optB86b-vdW gives LiCAF (LiCAF) a length of lattice vector a of 5.025 Å and a c-axis length of 9.635 Å. When it is measured, a = 5.007, c = 9.642 Å (diffraction).
LDA gives Zr3SeTe5 (P3m1) a near-Fermi-level density of states (DOS, window half-width ≈ 0.2 eV) of 0.293 states/eV per atom.